trigonal AgMnO₆Sb (P312, trigonal) by GGA-PBE -> average volume per atom 12 Å^3/atom
cubic BAs (F-43m) by GW (G0W0 from PBE) -> calculated min. direct gap 4.084 eV; vs experiment: smallest direct gap = 4.12 eV (298 K, ellipsometry)
MnFeCo4Sn2 (P4/mmm) by r²SCAN -> density 9.20 g cm⁻³, energy above the convex hull of competing phases 12 meV per atom, atomization energy per atom 4.28 eV per atom, DOS(E_F) 0.21 per eV per atom
ScNi4B2 (C2/c) by r²SCAN -> magnetic moment 0.0 μB/atom
monoclinic Bi₂Se₄Sn (C2/m, monoclinic) by r2SCAN+rVV10 -> density 6.83 g cm⁻³, energy above the convex hull of competing phases 19 meV per atom, atomization energy per atom 3.20 eV per atom
delafossite CoCuO₂, temperature: 300 by r²SCAN -> LTC in the direction of easiest heat flow at 300 K from the phonon Boltzmann equation at the r2SCAN level 110.65 W/m-K, lattice thermal conductivity along the least conductive direction at 300 K (BTE, r2SCAN) 106.75 W/m-K, max/min LTC anisotropy at 300 K (DFT-r2SCAN + BTE) 1.04, directionally averaged lattice thermal conductivity κ_l at 300 K for a monoisotopic composition (Peierls–Boltzmann equation, r2SCAN) 110.51 W/m-K, r2SCAN BTE mode-averaged phonon linewidth normalized by frequency at 300 K 1.3 %, ratio of coherence conductivity κ_c to total lattice thermal conductivity κ_L at 300 K (BTE with the r2SCAN functional) 0.0 %
tetragonal rhenium pentachloride (ReCl₅) (I4/m, tetragonal) by r2SCAN+rVV10 -> density 4.14 g cm⁻³, atomization energy per atom 3.17 eV per atom; vs experiment: ReCl5 (monoclinic, P21/c): density = 3.9 g/cm³
hexagonal Al₉BaNi₂ (P6/mmm, hexagonal) by r²SCAN -> E_f -0.4 eV per atom
rock-salt yttrium arsenide (Fm3̄m, cubic) by GGA-PBEsol -> unit-cell parameter a 5.749 Å, density 5.728 g cm⁻³, avg. NN distance r_NN 2.874 Å, mean interatomic distance between arsenic and its 6 nearest neighbouring atoms 2.874 Å; vs experiment: a = 5.786 Å (NaCl type), density = 5.59 g/cm³ (cubic)
L12 trinickel silicide by r²SCAN -> E_f -0.4 eV per atom; vs experiment: formation enthalpy = -148.5 kJ/mol (L12)
orthorhombic Cr₅O₁₂ (Pbcn, orthorhombic) by r2SCAN+U -> density 3.71 g cm⁻³, energy above the convex hull of competing phases 15 meV per atom
tetragonal Co₂O₅Sr₂ (P4/nbm, tetragonal), double counting: following, kelvin: 600 by PBEsol+DMFT at 600 K -> magnetic-ion contribution to the states at the poorer edge of the DMFT gap (0 if there is no gap or a wide band sets it) 65 %
cubic AlLi₂Zn (F4̄3m, cubic) by r2SCAN+rVV10 -> average volume per atom 15 Å^3/atom
hexagonal InPt (P6₃/mmc, hexagonal) by the RPA on formation and cohesion (on PBEsol's orbitals) (remark: from fcc In) -> formation energy E_f at the RPA level -0.55 eV per atom
(100) tetragonal IrLaSi₃ surface (I4mm, tetragonal), t_film = 8.5 Å by r²SCAN (remark: doubtful: it includes the strain energy of another functional's geometry) -> surface energy σ 1.3 J m⁻²
hexagonal As₂Au₃Ca₃Pb (P6̄2m, hexagonal) by PBEsol, at 300 K with vibrations -> atomic volume at 300 K with phonon contributions (PBEsol) 22.23 Å^3/atom
rhombohedral LaO₁₂Sb₅ (R3̄m, rhombohedral) by r2SCAN, of the electrons alone, at long wavelengths -> index of refraction (n) 2.023, birefringence δ 0.029
orthorhombic Cl₇Fr₂O₅Ta₃ (Amm2, orthorhombic), ISPIN = 1 by rev-vdW-DF2 -> E_f -2.3 eV per atom
tetragonal zirconium silicon selenide (ZrSiSe) (P4/nmm, tetragonal) by phonons alone in PBEsol, at 300 K -> 300 K mean free path of conduction electrons 27.9 nm
cubic CrF₆Lu (Fm3̄m, cubic) by r2SCAN+U -> E_f -3.7 eV per atom
orthorhombic Ca₃N₃Nb (Cmcm, orthorhombic) by r²SCAN -> E_f -1.2 eV per atom
rhombohedral BInP₂ (R3m, rhombohedral) by PET-OMAD-S (machine-learned potential) -> bulk modulus B_0 88 GPa
tetragonal Hg₈Nb₈O₂₅Se₃ (P4̄, tetragonal) by r²SCAN -> density 7.93 g cm⁻³, atomization energy per atom 5.02 eV per atom
AuCu3-type In₃Y by r²SCAN -> average volume per atom 25 Å^3/atom; vs experiment: volume = 24.33 Å³/atom (diffraction)